Within DFT-r2SCAN, tetragonal Ca$_{2}$HfPt$_{4}$Ge$_{3}$ [P$\bar{4}$m2] is found to have a shortest Pt–Ge bond length of 2.45 angstrom, a shortest Hf–Pt bond length of 2.66 angstrom and a shortest Ca–Ge bond length of 3.13 angstrom.
Within DFT-r2SCAN, Ba3Si3ON5Cl [Cc] is found to have an EFG V$_{zz}$ (O) of 8.15 ×10²¹ V/m², a (V$_{xx}$ − V$_{yy}$)/V$_{zz}$ at the O site of 0.05, an absolute value of eQV_zz/h at the oxygen nucleus of 5.05 MHz, a highest NQR transition frequency for O of 1.51 MHz, an EFG V$_{zz}$ (Cl) of -6.53 ×10²¹ V/m² and a (V$_{xx}$ − V$_{yy}$)/V$_{zz}$ at the Cl site of 0.45.
monoclinic Sn$_{3}$Ge$_{7}$Si$_{2}$ [Cm] was studied in DFT-PBEsol, where its mean atomic volume equals 24.9 Å³ per atom.
monoclinic CaInGe [C2/m] was studied in DFT-r2SCAN, where its R at λ = 450 nm equals 58 %, its R at λ = 550 nm equals 57 %, its R at λ = 633 nm equals 59 % and its R at λ = 650 nm equals 58 %.
Within GW (G₀W₀@HSE06), stannite Cu$_{2}$CdSiTe$_{4}$ (biaxially strained by +3% in the (110) plane, cell otherwise fixed) is found to have a calculated minimum vertical band gap of 0.985 eV.
Within DFT-HSE06, LiVMoO6 [Cm] is found to have a calculated min. direct gap of 4.18 eV.
tetragonal Sr$_{4}$Ti$_{3}$VO$_{12}$ [I4/mmm] was studied in DFT-HSE06, where its calculated energy band gap equals 2.18 eV.
the SrF$_{2}$ (110) [Fm$\bar{3}$m]/Ti (10$\bar{1}$1) [P6$_{3}$/mmc] interface was studied in r2SCAN+rVV10 (remark: an idealized interface; this method failed its lab check), where its ion-relaxed inverse interfacial capacitance C$_{i}$⁻¹ equals -1.6 m²/F and its relaxed-ion equivalent oxide thickness change ΔEOT equals -0.5 angstrom.
cubic Nb$_{3}$Ni$_{2}$Si [Fd$\bar{3}$m] was studied in DFT-r2SCAN, where its transition temperature T$_{c}$ calculated with μ* set to 0.10 equals 5.0 K and its transition temperature T$_{c}$ calculated with μ* set to 0.16 equals 2.5 K.
trigonal PtAu$_{2}$Sb$_{6}$ [P$\bar{3}$1m] was studied in r2SCAN+rVV10, where its spectral width of the hyperbolic regime equals 0.00 eV and its ⟨ε$_{2}$^inter⟩ (800–2500 nm) equals 57.
Within DFT-r2SCAN, the (110) surface of FeRh2S4 [Fd-3m] (ending in S over Rh, from the bulk band edges) is found to have a surface electron affinity χ of 5.26 eV.
TlUTe2Cl [P21/m] was studied in r2SCAN+rVV10, where its calculated min. direct gap equals 0.63 eV.
Within DFT-r2SCAN, tetragonal Sc$_{2}$MnAg [P4/mmm] is found to have an unscreened plasma frequency of 4.85 eV, an rms electron group velocity at E$_{F}$ of 4.53 ×10⁵ m/s, a product of resistivity and mean free path of 10.7 ×10⁻¹⁶ Ω m², a plasma frequency along the direction where it is lowest of 4.63 eV, a Drude plasma energy (maximum over directions) of 4.95 eV and a ρλ product along the best axis of 10.2 ×10⁻¹⁶ Ω m².
orthorhombic Ba$_{2}$AgF$_{6}$ [Cmce] was studied in DFT-r2SCAN, where its energy separation between the spin-up and spin-down valence band maxima equals 0.24 eV and its opposite-spin CBM relative to the overall CBM equals 3.63 eV.
Within r2SCAN+rVV10 and r2SCAN, monoclinic AgGaP$_{2}$S$_{6}$ [C2] is found to have a mean longitudinal optical phonon energy of 27 meV.
Within DFT-r2SCAN, orthorhombic Ba$_{2}$Sn [Pnma] (600 K) is found to have a lattice thermal conductivity κ$_{L}$ in the a direction of 0.43 W m⁻¹ K⁻¹, a b-axis lattice thermal conductivity of 0.44 W m⁻¹ K⁻¹ and a c-axis lattice thermal conductivity of 0.47 W m⁻¹ K⁻¹.
InAs0.1875P0.4375Sb0.375/AlAs0.1875P0.0625Sb0.75 on GaSb(001) was studied in HSE06 with spin–orbit coupling, where its CBO (AlAs$_{0.1875}$P$_{0.0625}$Sb$_{0.75}$ relative to InAs$_{0.1875}$P$_{0.4375}$Sb$_{0.375}$) equals 0.818 eV, its VBO (InAs$_{0.1875}$P$_{0.4375}$Sb$_{0.375}$ relative to AlAs$_{0.1875}$P$_{0.0625}$Sb$_{0.75}$) equals 0.139 eV, its calculated bandgap of InAs$_{0.1875}$P$_{0.4375}$Sb$_{0.375}$ equals 0.389 eV and its calculated bandgap of AlAs$_{0.1875}$P$_{0.0625}$Sb$_{0.75}$ equals 1.345 eV.
Al₅GaInP₇ [#160] was studied in DFT-HSE06, where its lattice constant a equals 3.912 angstrom, its cell length c equals 67.18 angstrom, its volumetric mass density equals 3.001 g/cc and its average nearest-neighbor distance ⟨d$_{NN}$⟩ equals 2.377 angstrom.
Within DFT-r2SCAN, Zr4RhAg [P4/mmm] is found to have a shortest Zr–Rh bond length of 2.84 angstrom and a shortest Zr–Ag bond length of 3.02 angstrom.
Within r2SCAN+rVV10, rhombohedral Ba$_{8}$Au$_{3}$Zn [R$\bar{3}$m] is found to have a (V$_{xx}$ − V$_{yy}$)/V$_{zz}$ at the Zn site of 0.00.
Within DFT-r2SCAN, an O interstitial in triclinic Zr$_{7}$N$_{8}$ [P$\bar{1}$] is found to have a single-atom oxygen binding energy in the host of 0.88 eV, an effective volume of one added oxygen atom of 10.0 Å3 and a ΔM$_{tot}$ of the cell on adding one O atom of 0.00 Bohr magnetons.
orthorhombic Y$_{3}$Ag$_{4}$Sn$_{4}$ [Immm] was studied in DFT-r2SCAN, where its mean Bader effective charge Q$_{B}$ of Y equals 1.66 e, its mean Bader effective charge Q$_{B}$ of Ag equals -0.53 e and its mean Bader effective charge Q$_{B}$ of Sn equals -0.72 e.
the Ti$_{2}$AlN (0001) [P6$_{3}$/mmc]/Gd$_{2}$O$_{3}$ (110) [Ia$\bar{3}$] interface was studied in r2SCAN+rVV10 (remark: this method failed a lab check: work of separation), where its W$_{sep}$ equals 1.85 J m⁻².
orthorhombic Zr$_{4}$Co$_{2}$In$_{3}$Sn$_{2}$ [Pbam] was studied in DFT-r2SCAN, where its volumetric mass density equals 7.93 g/cc, its decomposition energy ΔE$_{d}$ (compound minus competing phases) equals 110 meV per atom, its crystal binding energy relative to isolated atoms equals 4.52 eV/atom and its D(E$_{F}$) equals 0.39 per eV per atom.
Within r2SCAN+D3(BJ), Sc4Ga7Si [Cm] is found to have a density of electronic states g(E) within roughly 0.4 eV on either side of the Fermi level of 0.546 states/eV per atom and an energy relative to the composition-weighted average of ScSi$_{2}$ and ScGa$_{2}$ in their Cmcm forms of 28.72 meV per atom.
Within DFT-PBEsol, Sr3V2O8 [R-3m] is found to have a mean atomic volume of 13.9 Å³ per atom. Experimentally, it has a volume of 14.10 Å³/atom (diffraction).
Li2O2 [C2/m] was studied in DFT-r2SCAN, where its m$_{e}$* at 29° from the ab-plane normal equals 0.44 m0, its electron effective mass along b equals 3.8 m0 and its effective mass m$_{n}$* for electrons 29° away from the a axis equals 4.2 m0.
cubic KRuO$_{3}$ [Pm$\bar{3}$m] was studied in PBEsol+DMFT, where its largest screened d-shell local moment in the paramagnetic phase equals 0.688 Bohr magnetons, its largest unscreened (instantaneous) d-shell local moment equals 1.785 Bohr magnetons and its m*/m$_{band}$ equals 1.553.
A Zn-site vacancy in tetragonal Hg$_{2}$CdZnS$_{4}$ [I$\bar{4}$2m] was studied in r2SCAN with HSE06 band edges, where its ZPL for capture of a valence-band hole (initial charge state +1) equals 0.78 eV and its lattice relaxation energy for hole capture by the +1 charge state equals 1.05 eV.
orthorhombic Zr$_{3}$IrN [Cmcm] was studied in DFT-r2SCAN, where its R at λ = 450 nm equals 45 %, its R at λ = 550 nm equals 52 %, its R at λ = 633 nm equals 54 % and its R at λ = 650 nm equals 54 %.
Within r2SCAN+rVV10, triclinic C$_{16}$H$_{14}$O$_{5}$ [P$\bar{1}$] is found to have a calculated min. direct gap of 1.94 eV.
monoclinic ZrTaMoSi$_{6}$ [P2] was studied in SCAN, where its heat of formation equals -0.42 eV/atom.